r²SCAN gives Mg2GaTaN4 (Pmn2_1) a vib. free energy (50 K) of 76 meV atom⁻¹, a vib. free energy (100 K) of 75 meV atom⁻¹, a vib. free energy (200 K) of 68 meV atom⁻¹, a vib. free energy (298 K) of 55 meV atom⁻¹, a vib. free energy (600 K) of -21 meV atom⁻¹ and a vib. free energy (1000 K) of -175 meV atom⁻¹.

HSE06+D3 predicts that B19 TiPt (Pmma) has a mean atomic volume of 14.6 Å^3/atom. When TiPt (Pm-3m) is measured, the volume is 16.26 Å³/atom (diffraction).

r2SCAN+U predicts that Li2MnBr4 (Cmmm) has a me* of 2.00 mₑ.

r²SCAN predicts that Y2Ag2Au (I4/mmm) has a plasma energy ħω_p of 4.54 eV, a root-mean-square Fermi velocity of 5.65 ×10⁵ m/s, an electrical resistivity times electron MFP of 14.3 ×10⁻¹⁶ Ω m², a minimum unscreened plasma frequency of 4.20 eV, a maximum plasma energy ħω_p of 4.71 eV and a resistivity × MFP along the best axis of 13.2 ×10⁻¹⁶ Ω m².

HSE06+SOC predicts that electron carriers in CsSb2S4 (P-1) has a maximum power factor divided by relaxation time at room temperature of 5.9 ×10¹⁰ W/(m K² s), a maximum power factor divided by relaxation time at 600 K of 14 ×10¹⁰ W/(m K² s) and a maximum power factor divided by relaxation time at 900 K of 21 ×10¹⁰ W/(m K² s).

r²SCAN predicts that monoclinic europium(II) orthosilicate has a mass density of 6.79 g/cc, an energy above the convex hull of competing phases of -53 meV atom⁻¹ and a cohesive energy of the solid of 6.14 eV/atom. Experiment gives it a density of 6.67 g/cm³ (monoclinic, single crystal, 293 K).

r²SCAN gives MgHfCo2 (P4/mmm) a Hf 5d orbital occupancy per atom of 3.4, a centre of gravity of the occupied Hf 5d states with respect to the Fermi energy of -2.41 eV, a Co 3d orbital occupancy per atom of 7.9 and a centre of gravity of the occupied Co 3d states with respect to the Fermi energy of -1.90 eV.

r2SCAN+SOC predicts that PtCd3 (C2/m) has a mean atomic volume of 18.7 Å^3/atom.